DFT results

Calculations on electrons in Zn2(BO3)(OH) [P21] with r²SCAN+SOC yield a peak τ-scaled power factor σS²/τ at 300 K of 2.8 ×10¹⁰ W/(m K² s), a peak τ-scaled power factor σS²/τ at 600 K of 8.0 ×10¹⁰ W/(m K² s) and a peak τ-scaled power factor σS²/τ at 900 K of 14 ×10¹⁰ W/(m K² s).
Calculations on Cs3PuBr7 [#8] with r²SCAN+rVV10 yield a size of the spin moment per plutonium atom with spin-orbit interaction included of 3.81 Bohr magnetons.
With DFT-r2SCAN, we obtain for Sc3Mg3In2 [#38] an occupation n_3d per Sc atom of 2.0, an occupied Sc 3d band center relative to the Fermi level of -1.18 eV, an occupation n_5s per In atom of 1.4, an occupied In 5s band center relative to the Fermi level of -5.82 eV, an occupation n_5p per In atom of 3.3 and an occupied In 5p band center relative to the Fermi level of -2.16 eV.
Calculations on alpha-TiAu with r²SCAN+rVV10 yield a volume per atom of 16.6 Å³ per atom. Experiment gives TiAu (Pm-3m) a volume of 17.23 Å³/atom (diffraction).
With DFT-r2SCAN, we obtain for Ni5Zn2As [#139] a compression modulus of 184 GPa.
With r²SCAN+rVV10, we obtain for K2Gd2Sb2Se9 [#12] a net magnetic moment μ of 0.00 μB/atom.
Calculations on SrNi2Cu [#166] with DFT-r2SCAN yield a R at λ = 450 nm of 50 %, a R at λ = 550 nm of 54 %, a R at λ = 633 nm of 53 % and a R at λ = 650 nm of 53 %.
With r²SCAN+U, we obtain for a random alloy of Zn0.5Fe0.5V2O4 [I41/a] an enthalpy of mixing of 2.5 meV atom⁻¹, a regular solution parameter Ω of 0.071 eV per shared site, a mass density of 5.00 g/cc and a departure of the cell volume from Vegard's law (positive if larger) of 0.1 %.